Tellurium has an atomic electron affinity of 1.97 eV. For iodine, the atomic electron affinity is 3.06 eV. The atomic electron affinity of xenon is not positive, as its atom forms no stable anion. The measured atomic electron affinity of cesium is 0.47 eV. What is the atomic electron affinity of barium? It is 0.14 eV. What is the atomic electron affinity of lanthanum? It is 0.56 eV.